First-principles data

Compound; Space group; Case; Theory; Remark; Result; observed
ZrTiN2; R-3m; -; PET-OMAD-S (machine-learned potential); without LO-TO splitting; highest-frequency Γ mode without LO–TO splitting 536 cm-1; -
perovskite potassium magnesium fluoride; Pm-3m, #221; at 9 GPa; DFT (PBEsol); -; "lowest ω_opt(Γ) (< 0 if imaginary) 186.7 cm-1; Tr(κL)/3 at 300 K 10.06 W m⁻¹ K⁻¹; average lattice thermal conductivity of the isotopically pure crystal at 300 K 10.21 W m⁻¹ K⁻¹"; KMgF3 (Pm-3m) at ambient pressure: thermal conductivity 10 W/(m K) (295 K)
La3Al; Pm-3m, #221; (221) slab; DFT (PBE); -; work function 2.78 eV; -
zinc-blende AlAs; F-43m; -; GFN1-xTB (tight binding); -; "longitudinal sound velocity vl (polycrystalline) 5.156 km/s; polycrystalline transverse sound velocity 2.655 km/s; θD^el 317.4 K"; longitudinal speed of sound 5.7 km/s (approximate, derived from GaAs/AlAs superlattice line frequencies with elastic model, along growth axis, Raman folded acoustic phonons), Debye temperature 417 K (sphalerite)
cubic perovskite cesium strontium chloride; -; -; DFT (PBE); -; atomic volume 37.5 Å^3/atom; -
rock salt scandium monosulfide; Fm-3m, #225; -; DFT (PBE); -; atomic volume 17.8 Å^3/atom; volume 17.23 Å³/atom (diffraction)
brucite (magnesium hydroxide); -; -; HSE06+D3; -; formation energy -1.85 eV per atom; formation enthalpy -924.54 kJ/mol (298.15 K)
Ni3As5Te; Pmn21, #31; -; DFT (r2SCAN); -; "density 7.23 g/cc; decomposition energy (negative if stable) 34 meV per atom; cohesion energy 3.63 eV per atom; DOS at the Fermi level 0.38 per eV per atom"; -
BN; F-43m; +3% biaxial strain in the (110) plane; GFN1-xTB (tight binding); -; atomic volume 6.2 Å^3/atom; unstrained BN (F-43m): volume 5.91 Å³/atom (diffraction)
HfZr3O8; Amm2, #38; -; DFT (PBE); doubtful; hole eff. mass (directional harmonic avg.) 1.598 m_0; -
LuBr2; P-3m1, #164; -; r2SCAN+rVV10, for the best-conducting or the mean polarisation; -; "ħω at interband Im ε = 1 (best-conducting or mean polarization) 0.83 eV; first plasmon energy Ep (best-conducting or mean polarisation) 2.33 eV"; -
CsCl-type osmium monosilicide; -; -; DFT (r2SCAN); doubtful; DOS within ~0.2 eV of EF 0.128 states/eV per atom; -